| Element | Electron affinity (kJ/mol) |
|---|---|
| cesium (Cs) | 46 |
| cobalt (Co) | 64 |
| calcium (Ca) | 2.4 |
| xenon (Xe) | unbound |